Simulation summary

[the learned potential PET-MAD, at its own relaxed structure and not DFT's] NaAl2Si (Cmcm): volume in a learned potential, at its own relaxed structure = 19.65 Å³ per atom, formation energy in a learned potential, at its own relaxed structures = 0.001 eV per atom, energy above rivals in a learned potential, at its own relaxed structures = 110 meV per atom
[DFT (PBEsol)] CsCl-type RuSi: density of states within about 0.2 eV of the Fermi level = 0.112 states/eV per atom, shear modulus (Hill average) = 124.2 GPa, Young's modulus (Hill average) = 324.6 GPa, elastic constant C11 = 546.7 GPa, elastic constant C12 = 146.0 GPa, elastic constant C44 = 89.31 GPa
[HSE06 hybrid DFT] TlCdBO3 (P213): energy of formation = -1.57 eV per atom
[r2SCAN+rVV10] chalcopyrite CuFeSe2: density = 5.53 g/cm³, cohesive energy = 3.95 eV/atom [measured: density 5.45 g/cm³ (eskebornite, X-ray density)]
[r2SCAN+U] LiAg3Mn2O6 (C2/m): volume = 11.4 Å³ per atom
[WC] LiInO2 (I41/amd), +2% equibiaxial strain in (001), other strain components zero: mean electron mass = 0.28 electron masses
[DFT (PBE)] BeZnSe2 (P3m1): lowest optical phonon at the zone centre (negative if imaginary) = 71.74 cm⁻¹
[r2SCAN meta-GGA] Zn2MnPI3 (Pmm2): volume = 30.8 Å³ per atom
[optB86b-vdW] KZnAs (P63/mmc): volume = 26.0 Å³ per atom [measured: volume 26.43 Å³/atom (diffraction)]
[r2SCAN+rVV10] BaGeP2S6 (Pc): energy of formation = -0.84 eV per atom
[r2SCAN meta-GGA] ordered Ta0.5Nb0.5N (P-3m1): density of states within about 0.2 eV of the Fermi level = 0.162 states/eV per atom, shear modulus (Hill average) = 224.4 GPa, Young's modulus (Hill average) = 553.6 GPa, elastic constant C11 = 652.6 GPa, elastic constant C12 = 229.6 GPa, elastic constant C13 = 167.9 GPa
[r2SCAN meta-GGA] NaAgF3 (Cc): volume = 14.4 Å³ per atom
[DFT (PBE)] TaNiSi2 (Cmcm): net moment = 0.00 μB per atom
[r2SCAN+rVV10] SrLa2I6 (Fmmm), no spin: density = 5.62 g/cm³, cohesive energy = 3.79 eV/atom, states at Fermi level = 0.498 per eV per atom
[r2SCAN meta-GGA] Sn3SeS2 (P21/c): density = 5.21 g/cm³, energy above competing phases = 3 meV/atom, cohesive energy = 3.51 eV/atom
[r2SCAN meta-GGA] LiZnGe (P63mc): resistivity times mean free path, ρλ (along c) = 6.308 10⁻¹⁶ Ω m²